Ga0.8Mg0.2O1.4/GaN interface
functional: r²SCAN with hybrid band edges
remark: a learned potential made the glass; this method failed a lab check: barrier for electrons
ΔE_c (Ga0.8Mg0.2O1.4 relative to GaN): 0.49 eV

Sr4AgTi3O12 (space group Im-3m)
functional: r2SCAN meta-GGA
shortest Ti–O bond length: 1.91 Å
shortest Ag–O bond length: 2.03 Å
shortest Sr–O bond length: 2.78 Å

rhombohedral ordered Sn0.25Ge0.75Te (space group R3m)
functional: r²SCAN+rVV10
K_0: 34 GPa
experimental value: Sn0.25Ge0.75Te (alloy, R3m): bulk modulus = 34 GPa (resonant ultrasound spectroscopy at room temperature)

rhombohedral In4SnGeS8 (space group R3m)
functional: r²SCAN+rVV10
remark: metallic, and in good metals electrons carry most of the heat
B/G: 9.25
longitudinal sound velocity v_L: 3.96 km/s
transverse sound velocity: 1.22 km/s
average sound speed v_avg: 1.39 km/s
Debye temperature: 143 K
minimum lattice contribution to the thermal conductivity: 0.43 W/m-K

HfCo6Zn6 (space group Immm)
functional: r2SCAN meta-GGA
net magnetization: 0.72 μB/atom

Ga4GeSb2Te (space group I-4), wavelength: 940, thickness: 600, diameter: 5, bias: 1.2, gap: HSE06, bands: hse06
functional: AMSET (on HSE06's bands)
electron mobility in the photodiode: 8283.8 cm²/(V s)
μ_h (photodiode): 594.3 cm²/(V s)

rhombohedral CsRbAuBr (space group R3m)
functional: r²SCAN+rVV10
E_above_hull: 74 meV per atom
energy of cohesion: 2.81 eV per atom
crystallographic density D_x: 4.76 g/cm³
SOC-corrected formation energy: -1.051 eV per atom

rhombohedral AcHIBr (space group R3m)
functional: r²SCAN+rVV10
occupied I 5p band center relative to the valence band maximum: -0.92 eV
Br 4p orbital occupancy per atom: 5.3
occupied Br 4p band center relative to the valence band maximum: -1.85 eV

monoclinic SrRh2Sb2 (space group C2/m)
functional: r2SCAN meta-GGA
resistivity × MFP, worst axis: 26.9 ×10⁻¹⁶ Ω m²

orthorhombic Sr2CuAsP (space group Pmmn)
functional: r²SCAN+rVV10
real dielectric function ε_1(633 nm): 7.2
ε_2 at 633 nm: 2.5

Li2SrCaBi2 (space group P-3m1)
functional: r²SCAN+rVV10
E_above_hull: 12 meV per atom
energy of cohesion: 3.06 eV per atom
crystallographic density D_x: 5.69 g/cm³
SOC-corrected formation energy: -0.952 eV per atom

monoclinic NaBaMnCl6 (space group C2)
functional: r²SCAN+U+rVV10
shortest Mn–Cl bond length: 2.32 Å
shortest Na–Cl bond length: 2.67 Å
shortest Ba–Cl bond length: 3.02 Å

cubic La5Ir3Ga2 (space group I213)
functional: r2SCAN meta-GGA
average La Bader charge: 1.25 e
average Ir Bader charge: -1.90 e
average Ga Bader charge: -0.29 e

monoclinic Ag2Ti4O9 (space group C2/m), Al-on-Ti substitution, site 4i at 0.3 0 0.61
functional: r²SCAN with HSE06 band edges
remark: further charges may be stable
(0/1-) level relative to the valence band maximum: 0.78 eV
(0/1-) level's depth below the conduction band minimum: 2.39 eV

monoclinic Cs3CrO4 (space group C2)
functional: r²SCAN+U shifted to the HSE06 gap
long-wavelength limit of the optical refractive index n_∞: 1.76
high-frequency dielectric constant ε_∞: 3.11
refractive index at 589 nm: 1.81
Δn(λ → ∞): 0.017
Δn(589 nm): 0.029
optical absorption edge at 1 μm⁻¹ (direct transitions only): 2.47 eV

orthorhombic La2Ga3 (space group Cmce)
functional: r2SCAN meta-GGA
absorptive part of the interband relative permittivity at 3 eV: 13
absorptive part of the interband relative permittivity at 5 eV: 8.8

orthorhombic BaAu3In3 (space group Pmmn)
functional: r2SCAN meta-GGA
crystallographic density D_x: 10.49 g/cm³
decomposition energy (negative if stable): -24 meV per atom
energy of cohesion: 3.37 eV per atom
density of states at the Fermi level: 0.38 per eV per atom

Pb15TiO17 (space group Pmm2), at 300 K
functional: r²SCAN+rVV10
frequency below which phonons contribute 50% of κ_L in 100 nm grains: 45 cm⁻¹
frequency below which phonons contribute 90% of κ_L in 100 nm grains: 287 cm⁻¹

tetragonal FeZnAl2 (space group P4/mmm)
functional: r2SCAN meta-GGA
C_abs/V of a small sphere in water (400–700 nm): 12 μm²/μm³
C_abs/V of a small sphere in water (700–1350 nm): 4.3 μm²/μm³

tetragonal Ba2ZnTe2F2 (space group P-4m2)
functional: HSE06 hybrid DFT
computed energy gap: 2.39 eV

Na2LiMgB6C6 (space group P312)
functional: r2SCAN meta-GGA
K_0: 141 GPa

cubic InVF6 (space group Fm-3m)
functional: r²SCAN+U
density of states effective mass for electrons: 14 m₀
electron effective density of states (Nc) at 300 K: 1.3e+21 cm^-3
CB1–CB2 separation within the CBM spin channel: 0.70 eV
ΔE from CBM to opposite-spin CBM: 1.25 eV
effective hole mass: 13 m₀
m_h* (DOS): 11 m₀

rhombohedral nickel (Ni) (space group R-3m), (10-11) facet, 10.5 Å film
functional: BEEF-vdW
remark: doubtful: it includes the strain energy of another functional's geometry
surface energy: 2.01 J m⁻²
experimental value: Ni (Fm-3m): mean surface energy = 2.385 J/m² (high temperature, printed temperature unit doubtful)

LaSc2 (space group C2/m)
functional: r2SCAN meta-GGA
resistivity × MFP, worst axis: 31.6 ×10⁻¹⁶ Ω m²

clinopyroxene NaInGe2O6
functional: HSE06 hybrid DFT
E_f: -1.78 eV per atom

monoclinic barium bismuthate (space group C2/m)
functional: r2SCAN meta-GGA
volume: 16.6 Å³ per atom
experimental value: volume = 16.35 Å³/atom (diffraction)

tetragonal Hf3Rh2Cu (space group P4/mmm)
functional: r2SCAN meta-GGA
L*: 76
CIELAB red-green coordinate a*: 2
color parameter b*: 20
chroma C*: 20

tetragonal TaRu(110) on tetragonal AgGaS2(110)
functional: r²SCAN+rVV10
d_min (film–substrate): 2.31 Å
dipole-induced potential shift at the interface: 0.0968 eV

monoclinic Ba3P2Se8 (space group P21/c)
functional: r²SCAN+rVV10
average Bader volume of Ba: 27.7 Å3
average Bader volume of P: 14.6 Å3
average Bader volume of Se: 33.4 Å3

orthorhombic MgAlF5 (space group P212121)
functional: r2SCAN meta-GGA
average Mg Bader charge: 1.81 e
average Al Bader charge: 2.64 e
average F Bader charge: -0.89 e

tetragonal NiNbO4 (space group I41md)
functional: r²SCAN+U
E_above_hull: 110 meV per atom
crystallographic density D_x: 5.56 g/cm³

monoclinic FePd6 (space group C2/m)
functional: PBEsol+DMFT at 600 K with a fixed double counting, paramagnetic
energy gap from paramagnetic DMFT: 0.0 eV
max. local √⟨m_z²⟩ (DMFT): 3.23 μB
long-time local moment from DMFT: 3.13 μB